Calculated properties

monoclinic HfO2 [P21/c], Ag on Hf's site
functional: DD-RSH-CAM
ZPL position for electron capture by a center of charge -2: 3.50 eV
relaxation energy E$_{rel}$ (electron capture, initial charge -2): 1.35 eV
mean phonon energy ħω for electron capture at q = -2: 65 meV
lower-bound estimate of the Huang–Rhys parameter S for electron trapping in charge state -2: 20.6
classical barrier for nonradiative electron capture in the -2 charge state: 0.86 eV
E$_{em}$ (radiative e⁻ capture, initial charge -2): 2.16 eV

calcium lutetium aluminum oxide (CaLu$_{2}$AlO) [P4/mmm]
functional: DFT-PBEsol
electrical resistivity at 300 K: 28.1 uOhm cm

NaSbBr$_{2}$Cl$_{4}$ [P4$_{2}$/m]
functional: r2SCAN+rVV10 shifted to the HSE06 gap
direct absorption edge (α = 1 μm⁻¹): 2.88 eV
calculated optical absorption onset relative to E$_{g}$: 0.09 eV
direct absorption edge (α = 10 μm⁻¹): 3.26 eV
α$_{direct}$ at λ = 589 nm: 0.00 per μm
maximum theoretical PV efficiency for a 0.5-micrometer-thick absorber (direct absorption only): 5.9 %

Nb3S4 [P63/m]
functional: DFT-r2SCAN
elastic constant C$_{11}$: 140 GPa
elastic constant C$_{12}$: 47.3 GPa
elastic constant C$_{13}$: 77.0 GPa
elastic constant C$_{33}$: 193 GPa
elastic constant C$_{44}$: 68.7 GPa

scandium zinc phosphide (Sc$_{2}$ZnP) [Amm2]
functional: DFT-r2SCAN
interband ε$_{2}$ averaged over 800–2500 nm: 23

lanthanum molybdenum fluoride (LaMoF$_{6}$) [C2/m]
functional: r2SCAN+U
site-averaged Mo spin moment (incl. induced contributions): 3 μB

sodium tin phosphide (NaSnP) [P6$_{3}$mc]
functional: rev-vdW-DF2
softest optical mode frequency at q = 0 (negative if unstable): 38.76 cm⁻¹
average lattice thermal conductivity at 300 K: 3.043 W m-1 K-1
κ$_{L}$ (⊥ c, 300 K): 3.854 W m-1 K-1
c-axis lattice thermal conductivity at 300 K: 1.420 W m-1 K-1
lattice thermal conductivity (κ$_{xx}$ + κ$_{yy}$ + κ$_{zz}$)/3 at 300 K with one isotope per element: 3.134 W m-1 K-1

Ag-Au-Zn compound Ag$_{2}$Au$_{5}$Zn$_{4}$ [P$\bar{1}$]
functional: DFT-r2SCAN
Ag 4d contribution to N(E$_{F}$) in states per eV per Ag atom: 0.035
Au 5d contribution to N(E$_{F}$) in states per eV per Au atom: 0.058
Zn 3d contribution to N(E$_{F}$) in states per eV per Zn atom: 0.005

ordered Al$_{0.5}$Ga$_{1.5}$Se$_{3}$ [P1], fixed AlGa$_{3}$S$_{6}$ cell
functional: PET-OMAD-S (machine-learned potential)
softest optical mode frequency at q = 0 (negative if unstable): 52.04 cm⁻¹

Sc-In compound Sc$_{3}$In$_{5}$ [Cmmm]
functional: DFT-r2SCAN
d ln M/d ln V: -0.52
hydrostatic bulk modulus: 68.9 GPa

NaGaTe2 [I4/mcm]
functional: DFT-HSE06
softest optical mode frequency at q = 0 (negative if unstable): 52.78 cm⁻¹

rubidium platinum neptunium sulfide (RbPtNp$_{2}$S$_{4}$) [Cmcm]
functional: DFT-r2SCAN
absolute local spin moment on Pt including SOC: 0.08 μB
absolute local spin moment on Np including SOC: 3.28 μB
total spin magnetic moment with spin-orbit coupling: 7.01 μB per formula unit

MgTa$_{2}$O$_{6}$ (magnesium tantalate) [P4$_{2}$/mnm], biaxially strained by -1.5% in the (001) plane
functional: DFT-PBEsol
volume per atom: 11.2 Å³ per atom
observed: unstrained MgTa2O6 (P42/mnm): volume 11.38 Å³/atom (diffraction)

VNiP [Pnma], neutral P vacancy, P-rich
functional: DFT-r2SCAN
energy of formation: 3.57 eV

LiSrAlF6 [P-31c]
functional: PBE0
formation energy: -3.76 eV atom⁻¹

Ti-Nb-Zn compound Ti$_{6}$NbZn [P4/mmm]
functional: r2SCAN with spin–orbit coupling
niobium orbital moment m$_{orb}$ for S ∥ c: -0.007 μB

AgBC$_{4}$N$_{4}$ (silver tetracyanoborate) [P$\bar{4}$3m]
functional: DFT-r2SCAN
Fröhlich polaron constant α of conduction electrons: 4.60
electron polaron binding energy E$_{p}$: 78 meV
polaron-renormalized electron effective mass: 8.9 m_0
dimensionless Fröhlich hole–phonon coupling constant: 6.77
mean polar LO phonon energy: 16 meV

Ruddlesden-Popper strontium orthotitanate, structure from r2SCAN relaxation
functional: PBE0
calculated E$_{g}$: 4.27 eV
observed: band gap 3.52 eV (powder, 295 K, diffuse reflectance)

Ta-Nb-Rh compound Ta$_{2}$NbRh [Fm$\bar{3}$m]
functional: DFT-r2SCAN
interband ε$_{2}$ at 3 eV: 19
interband ε$_{2}$ at 5 eV: 14

MgZn3S4 [I-42m], S on Zn's site, site 4d at 0 0.5 0.25, in the growth that favours it most
functional: r2SCAN with HSE06 band edges
remark: further charges may be stable
formation energy with the Fermi level at midgap: 2.28 eV

spinel ZnIn2O4 [Fd-3m]
functional: DFT-r2SCAN
electric field gradient asymmetry η at the oxygen nucleus: 0.00
magnitude of e²qQ/h at the O site: 2.18 MHz
highest-frequency O NQR line: 0.655 MHz

β-Al0.75Ga1.25O3/β-AlIn0.25Ga0.75O3 on β-Ga2O3(010)
functional: a dielectric-dependent hybrid with spin–orbit coupling
remark: this method failed a lab check: barrier for holes
VBO (β-Al$_{0.75}$Ga$_{1.25}$O$_{3}$ relative to β-AlIn$_{0.25}$Ga$_{0.75}$O$_{3}$): 0.0932 eV

Hf3Au4Si2 [P-62m]
functional: DFT-r2SCAN
interband ε$_{2}$ at 0.5 eV: 37
interband ε$_{2}$ at 0.75 eV: 25
interband ε$_{2}$ at 1 eV: 20
interband ε$_{2}$ at 1.25 eV: 19
interband ε$_{2}$ at 1.5 eV: 20
interband ε$_{2}$ at 2 eV: 18

normal spinel magnesium orthotitanate, conduction electrons
functional: r2SCAN with spin–orbit coupling
remark: The electrons are so heavy that they may hop rather than move in bands, which the calculation assumes
Seebeck coefficient S at T = 900 K and doping concentration 1e+18 cm⁻³: -942 μV K⁻¹
Seebeck coefficient S at T = 900 K and doping concentration 1e+19 cm⁻³: -744 μV K⁻¹
Seebeck coefficient S at T = 900 K and doping concentration 1e+20 cm⁻³: -546 μV K⁻¹
Seebeck coefficient S at T = 900 K and doping concentration 1e+21 cm⁻³: -347 μV K⁻¹